Magnesium has no positive electron affinity: its atomic anion is unbound.

Manganese has no positive electron affinity: its atomic anion is unbound.

For molybdenum, the electron affinity is 72 kJ/mol.

Helium has no positive electron affinity: its atomic anion is unbound.